Calculated properties

crystal & space group & system & method & remark & result & experimental value \\
\hline
Ti2Be17 & R-3m & - & r2SCAN & - & average partial charge on titanium by Bader partitioning 1.32 e & - \\
Mg3Zn2As4 & C2/m, No. 12 & - & r2SCAN & - & resistivity–mean free path product along the worst axis 93.2 ×10⁻¹⁶ Ω m² & - \\
La2CuNpS5 & Cmc2_1, No. 36 & - & r2SCAN & - & density of states at the Fermi energy including spin-orbit interaction 0.10 per eV per atom & - \\
TmBi2O4Cl & P4/mmm, No. 123 & p-type carriers & HSE06 & - & Seebeck coefficient α for a doping density of 1e+18/cm³ at 900 K 730 uV/K; Seebeck coefficient α for a doping density of 1e+19/cm³ at 900 K 532 uV/K; Seebeck coefficient α for a doping density of 1e+20/cm³ at 900 K 337 uV/K; Seebeck coefficient α for a doping density of 1e+21/cm³ at 900 K 163 uV/K & - \\
SrBON & P2_1/c, No. 14 & - & r2SCAN & - & volume 12.8 A^3/atom & volume 12.76 Å³/atom (diffraction) \\
RbBeCl3 & Cmc2_1, No. 36 & under uniaxial strain of +0.8% in the [001] direction & HSE06+BSE & - & refractive index n at 589 nm with electron-hole interaction 1.753 & - \\
Sc5Rh6Al & Immm, No. 71 & - & r2SCAN & - & C11 248 GPa; C12 106 GPa; C13 123 GPa; C22 262 GPa; C23 105 GPa; C33 250 GPa & - \\
Sc2TeO6 & P4_2/mnm, No. 136 & V_O center, 4f site at (0.29, 0.29, 0), at the chemical potential limit giving the lowest defect formation energy & r2SCAN with HSE06 band edges & further charges may be stable & energy of defect formation with the Fermi level at the gap centre 2.28 eV & - \\
C18H28Br2O2 & P-1 & - & r2SCAN+rVV10 & - & energy above hull (E_hull) 129 meV per atom; E_coh per atom 4.44 eV per atom; crystal density 1.61 g/cm³ & - \\
PuRuB4 & Cmmm, No. 65 & - & r2SCAN & - & number of 6d electrons per plutonium atom in filled states 2.4; Pu 6d-band center vs. EF (occupied states) -4.67 eV; number of 5f electrons per plutonium atom in filled states 5.2; Pu 5f-band center vs. EF (occupied states) -1.11 eV; number of 4d electrons per ruthenium atom in filled states 6.9; Ru 4d-band center vs. EF (occupied states) -3.28 eV & - \\
C40 CrSi2 & P6_222, No. 180 & Pd_Si center, 1 in every 18 substituted & MS-PBEl & - & calculated largest eigenvalue gap in the neighborhood of the Fermi level 0.411 eV; calculated E_gap (HOMO-LUMO) 0.000 eV & undoped CrSi2 (C40 hexagonal, P6222): band gap 0.35 eV (indirect) \\
TiTa3Fe8 & R3m, No. 160 & - & r2SCAN & - & resistivity–mean free path product along the worst axis 17.1 ×10⁻¹⁶ Ω m²; spin polarisation of the current -15 % & - \\
MoCr5AlGa & Pmm2, No. 25 & biaxially strained by -2.4% in the (001) plane & r2SCAN & - & longest center-to-vertex distance in the Al coordination polyhedron 2.665 Å; εzz (z normal to the (001) plane) 1.640 % & - \\
Mg3HgS4 & Cmmm, No. 65 & - & PET-OMat-S (machine-learned potential) & - & lowest optical phonon frequency at Γ (imaginary shown as negative) 59.71 cm^-1 & - \\
TbCuGe & P6_3mc, No. 186 & - & r2SCAN & - & minimum Cu–Ge interatomic distance 2.43 Å; minimum Tb–Cu interatomic distance 3.00 Å & - \\
tetragonal InGaAs2(100) [zincblende (110)] on orthorhombic Sr2Nb2O7(010) & - & - & r2SCAN+rVV10 & - & separation work 0.80 J m-2; shortest interfacial contact distance 2.33 Å; interfacial dipole shift 0.93 eV & - \\